First-principles data

| Formula | Symmetry | Case | Method | Atomic volume [Å³/atom] | lab value |
|---|---|---|---|---|---|
| rock-salt CaS | Fm-3m | +0.8% biaxial strain in the (001) plane | LDA | 22.0 | unstrained CaS (Fm-3m): volume = 23.03 Å³/atom (diffraction) |